Simulation summary

When GaAs with 10^18.4 zinc dopant atoms per cubic centimetre, synthesized at 400 °C with the anion share set to 0.6 is calculated with VASP (PBEsol), the log10 of the holes per cm³ is 18.40, the acceptor level is 0.0212 eV, the log10 of the solubility per cm³ is 20.26 and the supersaturation is -0.551 eV.
When Ga4Si3O8 [P-1] is calculated with r2SCAN with independent particles and HSE06's gap, where absorption reaches 1 per μm (remark: by direct transitions alone, 0.17 eV above the indirect gap), the photon energy at which absorption reaches 1 per μm is 1.69 eV.
We ran DFT (r2SCAN) on PbO (lead(II) oxide) [R3m] and found that its density-of-states mass of the electrons is 0.626 mₑ, its electron mass in the lightest direction is 0.236 mₑ, its electron mass in the heaviest direction is 0.36 mₑ, its electrons' distance to the next band at their edge is 4.75 eV, its density-of-states mass of the holes is 1.54 mₑ and its hole mass in the lightest direction is 0.453 mₑ.
When RuRhAgAl [F-43m] is calculated with DFT (PBEsol), the volume is 14 Å³ per atom.
We ran DFT (r2SCAN) on Si2B2O7 [C2] (no spin) and found that its volume is 11 Å³ per atom.
When SbPo [Fm-3m] is calculated with linear response in PBEsol, the electron-phonon coupling λ is 0.77.
We ran DFT (PBEsol) on Li4Ag2BiSb [P-4m2] (1 + 1 superlattice) and found that its volume is 18 Å³ per atom.
When zinc-blende aluminum antimonide is calculated with DFT (PBEsol), the shear modulus (Hill average) is 28.74 GPa, the Young's modulus (Hill average) is 73.19 GPa, the elastic constant C11 is 80.40 GPa, the elastic constant C12 is 40.58 GPa and the elastic constant C44 is 36.75 GPa. In the lab, it shows a shear modulus of 31.9 GPa, a Young's modulus of 83 GPa (polycrystal, 298 K), a C11 of 88.34 GPa (zinc blende, 296 K, ultrasound), a C12 of 44.3 GPa (cubic ZnS structure) and a C44 of 41.6 GPa (cubic ZnS structure).
We ran vdW-DF-C09 on an isolated sheet of Ge2Al2S5 [P-3m1] (2 ML) and found that its cleavage energy is 0.4 J/m².
When Ba4Cu3ZrO9 [Pm-3n] is calculated with DFT (r2SCAN), the theoretical band gap is 0.8 eV.
When NbVP [Pnma] is calculated with DFT (PBE), the volume is 14 Å³ per atom.
We ran r2SCAN, from the optical spectrum on NiZn3 [Fm-3m] and found that its plasma energy of the free electrons is 8.09 eV.
When H6Si2O [Imm2] is calculated with DFT (PBE), the density is 0.72 g/cm³, the energy above competing phases is 56 meV/atom and the cohesive energy is 3.28 eV/atom.
When Heusler Cu2TiIn [Fm-3m] is calculated with DFT (r2SCAN), the volume is 15 Å³ per atom. In the lab, Cu2TiIn (Fm-3m) shows a volume of 15.05 Å³/atom (diffraction).
We ran DFT (PBEsol) on ordered Ge0.5Si0.5C [P-4m2] (-1% uniaxial deformation along [001]) and found that its lattice constant a is 3.164 Å, its lattice constant c is 4.408 Å, its density is 4.695 g/cm³, its mean distance to the nearest neighbour is 1.911 Å, its shortest distance from C to its first shell of neighbours is 1.894 Å and its longest distance from C to its first shell of neighbours is 1.963 Å.
We ran r2SCAN+rVV10 on MnRhBi3 [Cmmm] and found that its energy of formation is -0.2 eV per atom.